triclinic RbI4Br (P-1)
functional: r²SCAN+rVV10
volume: 45 Å³ per atom

triclinic Li4P2O7 (P-1)
functional: r2SCAN
volume: 11 Å³ per atom
measured: Li4P2O7 (P21/c): volume 10.96 Å³/atom (diffraction)